First-principles data

With r2SCAN+rVV10, we obtain for Ba3Ce2UAs6 (C2/m, monoclinic) a N(E_F) including spin-orbit coupling of 0.91 per eV per atom.
With r2SCAN, we obtain for Ir3AgCu2Al2 (Pmmm, orthorhombic) a calculated density of 13.30 g/cm3, a mean nearest-neighbour (NN) spacing of 2.571 Å, a unit-cell parameter a of 4.199 Å, a b of 4.261 Å, a length of lattice vector c of 6.038 Å and an average distance from the Ir site to its 12 nearest neighbors of 2.723 Å.
With r2SCAN, we obtain for Rh2IrGa8 (C2/m) a calculated VBM–CBM gap of 0.00 eV.
With r2SCAN, we obtain for KLaSi(CN2)4 (P21212, orthorhombic) an electron Fröhlich coupling constant of 7.45, a hole–LO-phonon Fröhlich coupling α_h of 6.93 and an effective longitudinal optical phonon frequency of 48 meV.
With r2SCAN+rVV10 shifted to the HSE06 gap, we obtain for C18H20O4 (P-1) a refractive index extrapolated to infinite wavelength of 1.74, a high-frequency dielectric constant of 3.04, a n at 589 nm of 1.78, a double refraction at long wavelengths of 0.270, a birefringence at a wavelength of 589 nm of 0.303 and a ν_d of 28.
Calculations on ScSb2 (Pnma) with r2SCAN (remark: metallic, and in good metals electrons carry most of the heat) yield a B/G ratio of 1.88, a speed of longitudinal sound waves of 4.27 km s⁻¹, a sound velocity v_T (shear mode) of 2.38 km s⁻¹, a v_m of 2.65 km s⁻¹, a Θ_D of 271 K and a minimum lattice thermal conductivity of 0.59 W/m-K.
With optPBE-vdW, we obtain for CdSiBi2 (I-42d, tetragonal) (+2% strain applied along the [100] axis) a volume per atom of 35.4 Å³/atom.
With HSE06, we obtain for BaCuO2 (P3121, trigonal) a largest absolute integrated magnetization in any Cu atomic sphere of 0.68 μ_B and a largest absolute integrated magnetization in any O atomic sphere of 0.13 μ_B.
Calculations on phosphorus occupying the germanium site at the interface of GaAs grown on (001)-oriented germanium (1.55×10¹⁴ atoms/cm²) with r2SCAN yield a segregation energy from bulk Ge of -0.18 eV.
With HSE06, we obtain for a random solid solution of ScVxAs1−xO4 (x = 0.5) (I41/amd, tetragonal) a calculated VBM–CBM gap of 4.75 eV.
Calculations on L1₂-ordered Pt3Ag (-1% strain applied along the [110] axis) with r2SCAN yield a volume per atom of 15.6 Å³/atom. In experiments on unstrained Pt3Ag (Pm-3m), the volume is 14.83 Å³/atom (diffraction).
With PBEsol, quasi-harmonic to first order, we obtain for Fe9BeAl17 (I4mm) an average linear thermal expansion coefficient at 300 K (PBEsol) of 10.2 ×10⁻⁶ K⁻¹, an average α_L (PBEsol, 300–1000 K) of 11.5 ×10⁻⁶ K⁻¹, a mode-averaged Grüneisen parameter at 300 K calculated with the PBEsol functional of 1.61 and a (∂P/∂T)_V at 300 K from PBEsol of 4.62 MPa/K.
Calculations on Ca8Pd2In (C2/m, monoclinic) with r2SCAN yield an average Ca Bader charge of 1.16 e, an average Pd Bader charge of -3.17 e and an average In Bader charge of -2.93 e.
Calculations on bilayer AsTeO4(OH) with r2SCAN+rVV10 yield an energy per unit area required to separate the layers of 0.384 J m-2, a shear stiffness of 38.8 GPa/nm and an interlayer gap between outermost atomic planes of 0.791 Å.
Calculations on a gold-on-potassium antisite (Au_K) in K2Au2SnS4 (P-1, triclinic) (2i site at (0.21, 0.19, 0.58), under the growth conditions most favorable for the defect) with r2SCAN+rVV10 with HSE06 band edges yield a formation energy ΔE_f with the Fermi level at the center of the bandgap of 1.04 eV.
With r2SCAN, we obtain for ScMgIr2 (P4/mmm, tetragonal) a formation energy per atom of -0.77 eV atom⁻¹.
With HSE06, we obtain for SrYBS4 (P21/m) a high-frequency dielectric constant of 5.17, a refraction index of 2.27, a Δn of 0.109, a normal-incidence reflectivity from ε_∞ of 0.151 and an α_e of 20.4 Å³ per formula unit.
With r2SCAN+U, we obtain for GaHfMoO6 (P42nm, tetragonal) a formation energy relative to the convex hull of 49 meV/atom, a calculated density of 7.23 g/cm3 and a formation energy with SOC of -2.620 eV atom⁻¹.
Calculations on BaEu2V2O8 (R-3m, rhombohedral) with r2SCAN yield a shortest V–O distance of 1.72 Å, a shortest Eu–O distance of 2.46 Å and a shortest Ba–O distance of 2.70 Å.
Calculations on Sc3PdAu2In3 (P-62m, hexagonal) with r2SCAN yield a mean vibrational wavenumber of the Sc sublattice of 176 cm⁻¹, a mean vibrational wavenumber of the Pd sublattice of 132 cm⁻¹, a mean vibrational wavenumber of the Au sublattice of 84 cm⁻¹ and a mean vibrational wavenumber of the In sublattice of 124 cm⁻¹.
Calculations on Yb3Pd (Pnma, orthorhombic) with r2SCAN yield a plasma energy ħω_p of 1.75 eV, a root-mean-square Fermi velocity of 2.03 ×10⁵ m/s, a ρλ of 35.3 ×10⁻¹⁶ Ω m², a min. plasma freq. of 1.39 eV, a maximum plasma frequency of 2.00 eV and a ρλ along the most favorable axis of 29.0 ×10⁻¹⁶ Ω m².
Calculations on ScZnGaO4 (R3m, rhombohedral) (under biaxial strain of +1.2% in the (0001) plane) with PET-OMAD-S+D3(BJ) (machine-learned potential) yield a strain-induced change in total energy of 2.926 meV/atom and an average in-plane normal stress (+ tensile, − compressive) of 3.434 GPa.
With r2SCAN, we obtain for Mn3Pt (I4/mmm, tetragonal) a real part of the dielectric function at 633 nm of 7.0 and an imaginary part of the dielectric function at 633 nm of 18.
With r2SCAN, we obtain for BaPdGe3 (Cmcm, orthorhombic) an EFG tensor eigenvalue V_zz for Ba of 3.45 ×10²¹ V/m², a η_Q(Ba) of 0.24, a size of the Ba NMR quadrupolar coupling C_Q of 19.7 MHz, a highest ν_NQR(Ba) of 9.93 MHz, an EFG tensor eigenvalue V_zz for Pd of -1.95 ×10²¹ V/m² and a η_Q(Pd) of 0.12.
Calculations on C6H4Br2O2Se (Pc, monoclinic) (at p = 1 GPa) with HSE06+D3(BJ) yield a calculated minimum direct energy gap of 4.061 eV.
With r2SCAN, we obtain for Sc4Mg3In2 (P-3m1, trigonal) a plasma energy ħω_p of 2.25 eV, a root-mean-square Fermi velocity of 3.12 ×10⁵ m/s, a ρλ of 31.3 ×10⁻¹⁶ Ω m², a min. plasma freq. of 2.18 eV, a maximum plasma frequency of 2.37 eV and a ρλ along the most favorable axis of 28.9 ×10⁻¹⁶ Ω m².
Calculations on ScVIr2Sb2 (Pmn21, orthorhombic) with r2SCAN yield a net spin moment of 0.00 μ_B/atom.
With r2SCAN+rVV10, we obtain for RbNaTiS3 (Cmcm, orthorhombic) a shortest Ti–S distance of 2.20 Å, a shortest Na–S distance of 2.67 Å and a shortest Rb–S distance of 3.36 Å.
With r2SCAN+U, we obtain for AlMoO4 (Cmmm) a per-axis rms displacement of Al atoms from equilibrium at 298 K of 0.061 Å, a per-axis rms displacement of Mo atoms from equilibrium at 298 K of 0.056 Å and a per-axis rms displacement of O atoms from equilibrium at 298 K of 0.067 Å.
With r2SCAN+rVV10, we obtain for SnSbBS4 (P21) an occupation n_5s per Sn atom of 1.8, a centroid of the occupied Sn 5s PDOS (E_VBM = 0) of -5.12 eV, an occupation n_5p per Sn atom of 1.7, an occupation n_5s per Sb atom of 1.8, a centroid of the occupied Sb 5s PDOS (E_VBM = 0) of -8.12 eV and an occupation n_5p per Sb atom of 2.4.
Calculations on CaCoZn3 (Cmcm) with r2SCAN yield a C11 of 86.4 GPa, a C12 of 66.7 GPa, a C13 of 34.0 GPa, a C22 of 136 GPa, a C23 of 49.5 GPa and a C33 of 125 GPa.
Calculations on B11 TiAu (P4/nmm, tetragonal) (+2.4% [001] uniaxial strain, lateral dimensions fixed) with r2SCAN yield a lowest optical-branch frequency at the BZ center (negative for an imaginary mode) of 92.85 cm⁻¹.